Computed values

compound  symmetry  system  functional  volume [Å³/atom]  experiment
Ca2Ni3O6  C2/m  -  r2SCAN+U  11.1  -
PbGe5Te6  No. 156  -  r2SCAN+rVV10  28.8  -
barium carbonate  No. 160  uniaxially strained by +4.5% along [0001]  PBE  16.1  unstrained BaCO3 (Pnma): volume = 15.19 Å³/atom (diffraction)
ScGa3O6  No. 146  -  r2SCAN  10.1  -
Heusler LiIrGa2  -  -  PET-OMAD-S (machine-learned potential)  13.6  volume = 13.53 Å³/atom (diffraction)
VAlB  Cmcm  -  PBEsol  10.8  -
CaCuIn2  No. 140  -  r2SCAN+rVV10  22.5  CaCuIn2 (Cmcm): volume = 22.09 Å³/atom (diffraction)
BaAgSF  P4/nmm  -  PET-OMAD-S (machine-learned potential)  20.3  -
YCuBi2  No. 129  -  r2SCAN  24.7  -
KO3Br  No. 160  -  r2SCAN  16.8  volume = 16.95 Å³/atom (diffraction)
LaTeI  No. 14  -  r2SCAN+rVV10  39.1  -
CsGeAs3O6  No. 160  -  r2SCAN  21.6  -
Lu(TeO3)F  P21/m  -  r2SCAN  16.8  -
LaRh3B2  P6/mmm  -  r2SCAN  13.6  volume = 13.63 Å³/atom (diffraction)
Ba4Ti3SnO12  No. 8  spin polarization neglected  r2SCAN+rVV10  13.0  -
Au3ScCl6  No. 148  -  r2SCAN+rVV10  23.9  -